Experimental results

By experiment, one obtains for Cs2TeBr6 (Fm-3m, 36 atoms per cell, diffraction) a volume of the conventional unit cell of 1285 Å³.

Measurements on YFe2 (MgCu2 type, Fd-3m, Z = 8) yield a volume of the conventional unit cell of 398 Å³.

Measurements on KTaO3 (cubic perovskite, Pm-3m, 5 atoms per cell, X-ray diffraction) yield a volume of the conventional unit cell of 63.43 Å³.

By experiment, one obtains for HoB4 (P4/mbm, 20 atoms per cell) a volume of the conventional unit cell of 201 Å³.

Measurements on RhN2 (Pnnm, 6 atoms per cell) yield a volume of the conventional unit cell of 54.82 Å³.

Measurements on SrSnPt (Pnma, 12 atoms per cell, diffraction) yield a volume of the conventional unit cell of 287.6 Å³.

Measurements on HgBr2 (Cmc21, Z = 4, diffraction) yield a volume of the conventional unit cell of 398.3 Å³.

By experiment, one obtains for ZnCu2SnS4 (I-4, 16 atoms per cell, 293 K, diffraction) a volume of the conventional unit cell of 320.4 Å³.